Task: estimate the HSE06 result for Nb2O2Cl3F (space group C2).
Answer: calculated band gap 1.7 eV

Q: What does r2SCAN give for Y2ZnN2S (space group P6_3/mmc)?
A: The V/N is 18 Å3/atom.

Task: estimate the VASP (PBEsol with hybrid band edges) result for BAs, doped with 10^20 cm⁻³ Si, grown at 880 °C with anion share 0.2.
Answer: log₁₀(p/cm⁻³) 19.74, acceptor ionization energy 0.0461 eV and chemical potential excess over saturation 0.438 eV

Experiment gives LiBGeO4 (I-4) a = 4.502, c = 6.901 Å (diffraction).
Q: What does PBEsol give for LiBGeO4 (space group I-4)?
A: The unit-cell edge length a is 4.513 Å, the lattice parameter c is 6.900 Å, the density is 3.649 g/cm^3 and the nearest-neighbor distance averaged over all atoms is 1.591 Å.

Q: What does PBEsol+DMFT at 600 K with a fixed double counting, paramagnetic give for RbMg3Co2Tl6 (space group P6/mmm) (double counting: fixed, kelvin: 600)?
A: The Eg (DMFT, paramagnetic) is 0.0 eV, the effective mass enhancement from dynamical mean-field theory is 1.6, the Sommerfeld coefficient γ per formula unit from DMFT is 36.5 mJ/(mol K²), the largest screened local moment along one axis from paramagnetic DMFT is 0.6 μ_B and the largest DMFT instantaneous local moment m_inst along the spin quantisation axis is 1.47 μ_B.

Task: estimate the PBEsol result for a neutral H interstitial in Tl2WCl6 (space group Fm-3m) (36-atom cell) (remark: doubtful).
Answer: electronic density of states near the Fermi level (within about 0.4 eV) 0.801 states/eV per atom

Q: What does PET-MAD-S 1.6 (machine-learned potential) give for AlBPSb (space group P3m1) (remark: without LO-TO splitting)?
A: The ω_max(Γ) is 656 cm^-1.

In the lab, K2NaInAs2 (orthorhombic) shows a density of 3.461 g/cm³ (calculated from X-ray cell).
Q: What does r2SCAN+rVV10 give for K2NaInAs2 (space group Ibam)?
A: The density is 3.53 g/cm^3 and the cohesion energy is 2.61 eV atom⁻¹.

Q: What does r2SCAN give for NaLa2TaO6 (space group I4/m)?
A: The density is 7.13 g/cm^3, the decomposition energy (negative if stable) is 82 meV/atom and the cohesion energy is 6.66 eV atom⁻¹.

Q: What does r2SCAN+D4 give for SeS2 (space group P-3m1)?
A: The density is 3.72 g/cm^3 and the decomposition energy (negative if stable) is 324 meV/atom.

Q: What does r2SCAN give for MgIrB (space group P6_222)?
A: The V/N is 13 Å3/atom.

Experiment gives ZnSe (F-43m) a volume of 22.76 Å³/atom (diffraction).
Task: estimate the PET-MAD-S 1.6 (machine-learned potential) result for zinc-blende ZnSe (space group F-43m).
Answer: V/N 23 Å3/atom

Task: estimate the r2SCAN result for Li2Y3CuGe3 (space group Amm2).
Answer: enthalpy of formation -0.8 eV atom⁻¹

In the lab, unstrained TaC (Fm-3m) shows an electron–phonon coupling constant of 0.62. In the lab, unstrained TaC (NaCl type, Fm-3m) shows a resistivity of 30 μΩ cm.
Q: What does PBEsol give for rock salt TaC (+1% (001) biaxial strain)?
A: The lowest optical phonon frequency at Γ (imaginary shown as negative) is 529.7 cm^-1, the phonon-limited basal-plane resistivity at 300 K is 17.83 μΩ-cm, the c-axis ρe-ph at 300 K is 14.95 μΩ-cm, the total EPC strength λ is 0.820 and the electron mean free path at 300 K is 4.303 nm.

Task: estimate the MACE-MPA-0 (machine-learned potential) result for Ni2SeS (space group P-6m2).
Answer: enthalpy of formation -0.2 eV atom⁻¹

Task: estimate the r2SCAN result for GaBAs2 (space group R3m) (-1.5% (0001) biaxial strain).
Answer: relative change in the (0001) interplanar spacing 0.514 %